Simulation summary

[r2SCAN] spinel trisilicon tetranitride: lowest optical phonon at the zone centre (negative if imaginary) = 319.3 cm⁻¹
[r2SCAN] Zn2GeO4 (space group Cmc21): static dielectric constant = 24.1 [measured: Zn2GeO4 (R-3): static permittivity = 7.02 (polycrystal, infrared dispersion analysis)]
[r2SCAN+rVV10] titanium disulphide (space group P6₃/mmc): percent change of axes for 1 percent of volume (a) = 0.11, percent change of axes for 1 percent of volume (c) = 0.78
[HSE06] Li5 O9 P2 V1 (space group Ibam): computed band gap = 3.07 eV
[HSE06] Al1 N2 Ti3 (space group P6₃/mmc), Mn(Ti) center (6-fold site), 1 in 24: density of states within about 0.4 eV of the Fermi level = 0.321 states/eV per atom, spin polarisation near the Fermi level = -5.53 %, net spin moment of the cell = 3.503 μB, largest spin moment on one atom = 4.008 μB
[r2SCAN+rVV10 with HSE06 band edges] S1 Sr3 Te2 (space group I4/mmm), Sm(Sr) center, site 4e at 0 0 0.34 (remark: further charges may be stable; 4f levels left out): transition level above valence band (+1/0) = 2.48 eV, transition level below conduction band (+1/0) = 0.03 eV
[r2SCAN] Ge1 I1 O6 Rb1 (space group P312), at 600 K: median free path (heat carriers) = 6.6 nm, median speed (heat carriers) = 2.6 km/s, median lifetime (heat carriers) = 2.4 ps
[HSE06] Ge1 I2 La2 (space group R-3m), O(I) center: transition level above valence band (0/-1) = 0.05 eV, transition level below conduction band (0/-1) = 0.65 eV
[r2SCAN] Au6 Cd1 Y2 (space group I4/mmm): computed band gap = 0.00 eV
[SevenNet-l3i5 (machine-learned potential)] H6 Os1 Th1 (space group R-3m): lowest optical phonon at the zone centre (negative if imaginary) = -106.6 cm⁻¹
[PET-OMAD-S (machine-learned potential)] Nb3CN2 (space group Cm): lowest optical phonon at the zone centre (negative if imaginary) = 204.2 cm⁻¹
[HSE06] Ba2 O21 Ta6 Te2 (space group C2/m): computed least direct gap = 4.45 eV, computed band gap with spin-orbit coupling = 4.32 eV
[r2SCAN+rVV10] Bi4 Pd1 Pt1 Sr2 (space group Amm2): colour CIELAB (L*) = 74, colour CIELAB (a*) = 2, colour CIELAB (b*) = 7, colour CIELAB (C*) = 7
[r2SCAN with HSE06 band edges] crystalline Ta₃Ni on top of a-ZrO₂ (remark: a learned potential made the glass; doubtful): hole barrier = 4.105 eV
[optB88-vdW] titanium(IV) selenide (space group R-3m): lowest optical phonon at the zone centre (negative if imaginary) = 111.1 cm⁻¹
[r2SCAN+rVV10 shifted to the HSE06 gap] La3 Se6 Y1 (space group P2₁/c): refractive index at long wavelengths = 2.57, electronic permittivity = 6.61, refractive index at 589 nm = 2.77, birefringence at long wavelengths = 0.093, birefringence at 589 nm = 0.113, Abbe number = 9.5
[PBEsol] Al5 Fe6 Mn1 (space group Cmmm), (010) surface plane, 12.0 Å film: computed band gap = 0.00 eV
[r2SCAN+U] Mo1 O12 P3 Ti1 (space group R3c): mean electron effective mass = 7.30 electron masses
[r2SCAN] Ag4 F1 Se2 (space group Cmcm): states at the Fermi level per eV per atom of its element (Ag 4d) = 0.11, states at the Fermi level per eV per atom of its element (Se 4p) = 0.43, states at the Fermi level per eV per atom of its element (F 2p) = 0.056
[r2SCAN+SOC] dilithium peroxide (space group Immm), positive charge carriers (holes): Seebeck coefficient at 300 K (doping 1e+18 per cm³) = 610 μV/K, Seebeck coefficient at 300 K (doping 1e+19 per cm³) = 412 μV/K, Seebeck coefficient at 300 K (doping 1e+20 per cm³) = 222 μV/K, Seebeck coefficient at 300 K (doping 1e+21 per cm³) = 80 μV/K
[r2SCAN] Sr2Pt2Al (space group Immm): quadrupole coupling size (Al) = 11.8 MHz, highest NQR line (Al) = 3.43 MHz
[r2SCAN] Ba1 Cu2 Se2 (space group I4/mmm): rms displacement at 298 K (Ba, c) = 0.153 Å, rms displacement at 298 K (Ba, perpendicular to c) = 0.108 Å, rms displacement at 298 K (Cu, c) = 0.140 Å, rms displacement at 298 K (Cu, perpendicular to c) = 0.170 Å, rms displacement at 298 K (Se, c) = 0.114 Å, rms displacement at 298 K (Se, perpendicular to c) = 0.110 Å
[r2SCAN+SOC] O11 P2 W2 (space group Pnma): valence spin splitting = 0.00 meV, valence spin splitting coefficient α = 0.00 eV Å, conduction spin splitting = 0.00 meV, conduction spin splitting coefficient α = 0.00 eV Å
[LDA] Co2 Fe1 Mn1 Ni4 (space group Pmm2): net magnetic moment = 1.37 μB per atom
[LDA] K1 Rb1 S1 (space group Pnma), (001) surface plane, 9.4 Å film (remark: doubtful: it includes the strain energy of another functional's geometry): surface energy = 0.33 J/m²
[r2SCAN+rVV10] Na3 Nb1 Se6 Tl2 (space group C2/m): permittivity at 633 nm (ε1) = 4.0, permittivity at 633 nm (ε2) = 5.6
[HSE06+SOC] Ba4 O10 Sn3 (space group I4/mmm), positive charge carriers (holes): Seebeck coefficient at 900 K (doping 1e+18 per cm³) = 865 μV/K, Seebeck coefficient at 900 K (doping 1e+19 per cm³) = 667 μV/K, Seebeck coefficient at 900 K (doping 1e+20 per cm³) = 469 μV/K, Seebeck coefficient at 900 K (doping 1e+21 per cm³) = 272 μV/K
[r2SCAN+rVV10] Fm-3m SrO(100) on P4mm BaTiO3(100): work of separation = 1.16 J/m², shortest distance across = 1.88 Å, interface dipole = -2.61 eV
[HISS] lithium cyanide (space group Pnma), Mg(Li) center, 1 in 16: computed widest gap near the Fermi level = 6.878 eV, computed gap between filled and empty levels = 1.042 eV, net spin moment of the cell = 1 μB, largest spin moment on one atom = 0.056 μB
[r2SCAN+rVV10] C11H16N2O6Zn (space group P1): electrons per atom (filled shells, N 2p) = 3.7, band centre from the valence band top (filled shells, N 2p) = -4.17 eV, electrons per atom (filled shells, H 1s) = 0.6, band centre from the valence band top (filled shells, H 1s) = -5.38 eV, electrons per atom (filled shells, Zn 3d) = 10, band centre from the valence band top (filled shells, Zn 3d) = -3.94 eV
[HSE06] barium divanadate (space group P-1), (010) surface plane, O termination above O, O, O and BaO, from the bulk band edges: surface ionization energy = 8.11 eV
[r2SCAN] Dy3 F1 O12 Se4 (space group P6₃mc) (remark: has imaginary modes): highest polar longitudinal frequency = 893 cm-1